When K3Ta4F15 (Pmn21, Z = 4, diffraction) is measured, the unit-cell volume is 1350 Å³.
When LaNiO3 (rhombohedral, R-3c, Z = 6, hexagonal axes) is measured, the unit-cell volume is 339 Å³.
When RbClO4 (HO5 type (cubic), F-43m, Z = 4, 513 K) is measured, the unit-cell volume is 453 Å³.
When CuSc (CsCl type, Pm-3m, 2 atoms per cell, 298 K) is measured, the unit-cell volume is 35 Å³.
When Li3TbBi2 (P-3m1, 6 atoms per cell, 200 K, diffraction) is measured, the unit-cell volume is 135 Å³.
When C2H4N3 (P21/c, 72 atoms per cell, 93 K, diffraction) is measured, the unit-cell volume is 662 Å³.
Researchers measured RhSb (Pnma, 8 atoms per cell) and found that its unit-cell volume is 146 Å³.
Researchers measured As (arsenic type, R-3m, hexagonal axes, 6 atoms per cell) and found that its unit-cell volume is 130 Å³.
When CaMn2O4 (Pbcm, 28 atoms per cell, 293 K, diffraction) is measured, the unit-cell volume is 305 Å³.
Researchers measured CaAuAl (Pnma, 12 atoms per cell, X-ray diffraction) and found that its unit-cell volume is 255 Å³.
When CaVAgO4 (Pnma, 28 atoms per cell, diffraction) is measured, the unit-cell volume is 387 Å³.
When ThS (Fm-3m, 8 atoms per cell, diffraction) is measured, the unit-cell volume is 182 Å³.